First-principles data

1. TiSnBi (Fddd): r2SCAN meta-GGA average Ti Bader charge 1.01 e, average Sn Bader charge -0.50 e, average Bi Bader charge -0.51 e
2. MgFeIr6 (P4/mmm, #123): r2SCAN meta-GGA ρλ figure of merit along the worst transport axis 10.5 ×10⁻¹⁶ Ω m²
3. Ag3Mg2SbO6 (P3112, #151): r2SCAN meta-GGA m_n* parallel to the (001) plane 0.63 m₀, electron mass parallel to the c-axis 0.29 m₀
4. Sc3MnAl3Sn2 (P-62m, #189): r2SCAN meta-GGA average Bader volume per Sc atom 12.5 Å^3, average Bader volume per Mn atom 23.9 Å^3, average Bader volume per Al atom 15.1 Å^3, average Bader volume per Sn atom 35.0 Å^3
5. Ba2WO5 (Pnma), +1.2% uniaxial strain along [100]: r2SCAN meta-GGA computed direct band gap 3.330 eV [experiment: unstrained Ba2WO5 (Pnma): band gap 3.9 eV (powder, UV-vis diffuse reflectance)]
6. Ca2HfZrSbP3 (Pm): HSE03+SOC computed E_g 0.00 eV
7. FePd4Ni4 (I4/mmm, #139): r2SCAN meta-GGA lattice parameter a 7.982 Å, lattice parameter c 3.633 Å, density ρ 10.28 g/cm3, average nearest-neighbour interatomic distance 2.549 Å, shortest center-to-vertex distance in the Ni coordination polyhedron 2.476 Å, longest Ni–X distance (X = first-shell neighbor) 2.753 Å
8. La2OI3 (C2/m): r²SCAN+rVV10 ΔE_hull 61 meV atom⁻¹, E_coh per atom 4.93 eV per atom, density ρ 5.54 g/cm3, E_form (SOC) -2.305 eV per atom